crystal & symmetry & system & theory & remark & result & experiment \\
\hline
CaSrBa$_{2}$Sb$_{2}$O & Immm & at T = 300 K & r2SCAN+rVV10 & - & κ$_{ph}$ ∥ a 2.9 W/(m K); phonon thermal conductivity along b 2.9 W/(m K); lattice part of the thermal conductivity along c 1.2 W/(m K) & - \\
amorphous SiO2/largely crystalline HfO2 with an oxide layer of Sm & - & - & DFT (r2SCAN) & a learned potential made the glass & V$_{th}$ shift -0.612 V; added thickness 2.815 angstrom; (E − E$_{crystalline}$ oxide) per cation -0.197 eV & - \\
Mg$_{2}$ScO$_{5}$B & Pbam & - & DFT (r2SCAN) & - & vibrational frequency with the highest IR intensity 1234 1/cm; maximum IR mode intensity 1375 km/mol; total infrared intensity 7431 km/mol; highest polar LO phonon frequency 1352 1/cm & - \\
titanium tin oxide (TiSn$_{2}$O$_{6}$) & P4$_{2}$/mnm & - & DFT (r2SCAN) & - & Froehlich coupling parameter of the electron polaron 2.27; electron polaron binding energy 190 meV; conduction-band polaron mass 1.7 m_0; Fröhlich polaron coupling constant for holes 2.67; hole polaron binding energy 226 meV; h⁺ polaron eff. mass 2.8 m_0 & - \\
non-crystalline O-La (40 at.% La, balance O) & - & substitutional cadmium impurity at the lanthanum site (CdLa) & hybrid DFT (HSE06) & this method missed its lab check; a learned potential made the glass & spread (1σ) across sites of the vertical defect level above E$_{v}$ for charge 0 to -1 0.37 eV & - \\
AuPd$_{4}$Te & Cmmm, no. 65 & - & DFT (r2SCAN) & - & elastic stiffness C11 227 GPa; elastic stiffness C12 139 GPa; elastic stiffness C13 73.6 GPa; elastic stiffness C22 212 GPa; elastic stiffness C23 138 GPa; elastic stiffness C33 225 GPa & - \\
Na2CuAs & Cmcm & holes & HSE06 + spin-orbit coupling & - & peak τ-scaled power factor σS²/τ at 300 K under the constraint abs(S) ≥ 100 μV K⁻¹ 4.0 ×10¹⁰ W/(m K² s) & - \\
Zr$_{2}$FeIn intermetallic & P4/mmm & - & hybrid DFT (HSE06) & - & magnetization M 0.19 Bohr magnetons per atom & - \\
ordered ZnSnAs$_{0.5}$P$_{1.5}$ & C2 & - & HSE06 + spin-orbit coupling & - & thermoelectric power of the undoped crystal at 900 K -389 uV/K & - \\
CdI2-type TiCl2 & P-3m1 & (11-21) surface, ending in half a plane of Cl over half a plane of Ti, half a plane of Cl and Cl, from the bulk band edges & r2SCAN+U+rVV10 & - & surface ionisation energy 4.95 eV & - \\
BaCd intermetallic & Pm$\bar{3}$m & spin-orbit: if heavy & DFT (r2SCAN) & - & r2SCAN square-wire resistivity ρ (w = 8 nm, T = 300 K, any SOC correction included) 38.0 μΩ-cm & - \\
cesium potassium gallium oxide (CsK$_{4}$GaO$_{4}$) & Pbca & - & DFT (r2SCAN) & - & E_above_hull 0.0 meV/atom; cohesive energy E$_{c}$ 3.44 eV per atom; ρ$_{calc}$ 3.52 g/cc & - \\
Cs3K2TcO6 & C2/m & - & r2SCAN shifted to the HSE06 gap & - & lowest photon energy with direct absorption coefficient α$_{dir}$ ≥ 1 μm⁻¹ 3.02 eV; computed absorption onset energy minus bandgap 0.24 eV; lowest photon energy with direct absorption coefficient α$_{dir}$ ≥ 10 μm⁻¹ 3.14 eV; direct-transition absorption coefficient α(589 nm) 0.00 per μm; ideal solar cell efficiency η (thickness L = 0.5 μm, direct absorption) 4.3 % & - \\
KLuFeO3 & Cmcm & - & r2SCAN+U & - & E_above_hull 162 meV/atom; ρ$_{calc}$ 5.33 g/cc & - \\
ScPb2TaO6 & I4/m & at 6 GPa & ωB97X & - & computed energy band gap 8.54 eV & - \\
Sr5PbO6 & C2/m & - & r2SCAN shifted to the HSE06 gap & - & lowest photon energy with direct absorption coefficient α$_{dir}$ ≥ 1 μm⁻¹ 4.24 eV; computed absorption onset energy minus bandgap 0.06 eV; lowest photon energy with direct absorption coefficient α$_{dir}$ ≥ 10 μm⁻¹ 4.38 eV; direct-transition absorption coefficient α(589 nm) 0.00 per μm; ideal solar cell efficiency η (thickness L = 0.5 μm, direct absorption) 0.0 % & - \\
CaSc$_{4}$Ni$_{5}$ intermetallic & P4/mmm & - & DFT (r2SCAN) & - & unscreened free-carrier plasma energy ħω_p 5.07 eV; minimum unscreened ħω_p over polarizations 3.63 eV; energy of the lowest-lying plasmon 12.81 eV; −Re(ε)/Im(ε) at a wavelength of 633 nm 0.35; solar energy absorption of an opaque layer 39 %; T$_{vis}$ of a 10 nm film 48 % & - \\
lead beryllium sulfide (Pb$_{3}$Be$_{2}$S$_{5}$) & R$\bar{3}$m & - & PET-OMAD-S (machine-learned potential) & - & lowest optical phonon frequency at Γ (imaginary shown as negative) -144.5 1/cm & - \\
Y4RhPd2 & R-3m & - & DFT (r2SCAN) & - & hyperbolic window width 0.00 eV; average interband ε₂ between 800 and 2500 nm 36 & - \\
Mn$_{2}$Rh$_{3}$Pt$_{4}$ intermetallic & C2/m & - & DFT (r2SCAN) & - & Drude plasma energy ħΩ_p 2.78 eV; rms band velocity at the Fermi level 2.07 ×10⁵ m/s; product of resistivity and mean free path 14.9 ×10⁻¹⁶ Ω m²; minimum plasma frequency 2.39 eV; maximum plasma energy ħω_p 3.09 eV; ρλ product along the best axis 12.9 ×10⁻¹⁶ Ω m² & - \\
C$_{12}$H$_{4}$N$_{4}$S$_{3}$ & Pna2$_{1}$ & - & DD-r2SCANH & - & computed energy band gap 2.63 eV & - \\
Hf2ZrSn2Se10 & P-3m1 & - & HSE06+D3 & - & computed E$_{g}$ (direct) 1.749 eV & - \\
Zn$_{3}$SeS$_{2}$ & Cc & - & DFT (r2SCAN) & - & V$_{zz}$ at the Se nucleus -1.10 ×10²¹ V/m²; electric field gradient asymmetry η at the selenium nucleus 0.34 & - \\
calcium nickel copper arsenide (Ca$_{2}$Ni$_{3}$CuAs$_{4}$) & P$\bar{4}$m2 & - & DFT (r2SCAN) & - & imaginary dielectric function ε$_{2}$ (interband only) at 0.5 eV 67; imaginary dielectric function ε$_{2}$ (interband only) at 0.75 eV 50; imaginary dielectric function ε$_{2}$ (interband only) at 1 eV 37; imaginary dielectric function ε$_{2}$ (interband only) at 1.25 eV 21; imaginary dielectric function ε$_{2}$ (interband only) at 1.5 eV 13; imaginary dielectric function ε$_{2}$ (interband only) at 2 eV 6.9 & - \\
LaAu$_{2}$Ga$_{2}$ intermetallic & P4/nmm & - & DFT (r2SCAN) & - & real dielectric function ε$_{1}$(633 nm) -4.8; imaginary part of the dielectric function at 633 nm 18 & - \\
AlZnAsSe & R3m & - & DFT (r2SCAN) & - & r²SCAN bandgap excluding SOC 2.00 eV & - \\
La4Co3O9 & Pnma & - & r2SCAN+U shifted to the HSE06 gap & - & n (E ∥ a, λ = 589 nm) 2.15; refractive index along the b axis at 589 nm 2.19; refractive index at 589 nm for light polarized along c 2.19 & - \\
yttrium zirconium selenide (YZrSe$_{3}$) & C2 & - & r2SCAN+rVV10 & - & density of states at the Fermi level 0.47 per eV per atom & - \\
Zr$_{3}$Ti$_{2}$Bi$_{3}$ intermetallic & P6$_{3}$/mcm & - & DFT (r2SCAN) & - & V$_{zz}$ at the Zr nucleus -0.18 ×10²¹ V/m²; electric field gradient asymmetry η at the zirconium nucleus 0.28; Zr NQCC (absolute value) 0.771 MHz; highest-frequency Zr NQR line 0.228 MHz; V$_{zz}$ at the Ti nucleus -3.18 ×10²¹ V/m²; electric field gradient asymmetry η at the titanium nucleus 0.00 & - \\
barium lanthanum scandium sulfide (Ba$_{3}$LaScS$_{6}$) & R$\bar{3}$c & - & r2SCAN+rVV10 & - & vibrational free energy at 50 K 31 meV/atom; vibrational free energy at 100 K 27 meV/atom; vibrational free energy at 200 K 7 meV/atom; vibrational free energy at 298 K -24 meV/atom; vibrational free energy at 600 K -160 meV/atom; vibrational free energy at 1000 K -400 meV/atom & - \\
TiAg intermetallic & Pm$\bar{3}$m & - & AM05 & - & volume 16.9 A^3/atom & TiAg (P4/mmm): volume 17.17 Å³/atom (diffraction) \\
C$_{12}$H$_{21}$BrO$_{3}$ & P$\bar{1}$ & - & hybrid DFT (HSE06) & - & computed smallest direct band-gap energy E$_{g}$,dir 5.98 eV; computed E$_{g}$ (with SOC) 5.91 eV & - \\